According to HSE06, Ba₃SbBO₃ (No. 194) has a calculated band gap of 2.35 eV.

At the r²SCAN level, Rb₂K₂Ge₉ (No. 107) shows a strain ε of the best symmetry-retaining coincidence lattice with Si(001) of 0.5 %, a minimum matching area on Si(001) within 2% lattice mismatch of 59 Å², an in-plane strain for the best simple symmetry-conserving match to the silicon (001) substrate of 0.5 % and an epitaxial strain on Si(001) (best simple match) of 0.5 %.

At the r²SCAN level, La₂Pd₂Ga (No. 12) shows a Ga 4s PDOS per atom integrated over occupied states of 1.2, a normalized first moment of the occupied Ga 4s projected density of states about E_F of -6.38 eV, a Ga 4p PDOS per atom integrated over occupied states of 2.0 and a normalized first moment of the occupied Ga 4p projected density of states about E_F of -2.39 eV.

At the HSE06+SOC level, free carriers (electrons) in scotlandite (lead sulfite) shows a 600 K Seebeck coefficient when doped to 1e+18 carriers per cubic centimeter of -683 uV/K, a 600 K Seebeck coefficient when doped to 1e+19 carriers per cubic centimeter of -485 uV/K, a 600 K Seebeck coefficient when doped to 1e+20 carriers per cubic centimeter of -294 uV/K and a 600 K Seebeck coefficient when doped to 1e+21 carriers per cubic centimeter of -137 uV/K.

At the HSE06 level, tetragonal WSi2 (I4/mmm) shows a mean atomic volume of 13.3 Å³/atom. When it is measured, the volume is 13.48 Å³/atom (diffraction).

At the PBEsol level, Ta₃Pd₂ (No. 139) shows a wavenumber of the lowest-lying optical phonon at the Brillouin zone centre (negative if imaginary) of 102.7 cm-1, a phonon-induced electrical resistivity parallel to the basal plane at 300 K of 15.76 micro-ohm cm, a ρ_ph(300 K) along c of 37.04 micro-ohm cm, a total EPC strength λ of 0.494 and an electron mean free path at 300 K of 5.760 nm.

At the PBEsol level, HfNiGe₂ (No. 129) shows a bulk modulus B_0 of 139 GPa.

At the r²SCAN level, Al₆PAs₅ (No. 21) shows a length of lattice vector a of 5.642 angstrom, a unit-cell parameter b of 16.92 angstrom, a unit-cell edge length c of 5.642 angstrom, a mass density of 3.499 g/cm3, a mean nearest-neighbor separation of 2.426 angstrom and a min. Al–1NN distance of 2.391 angstrom.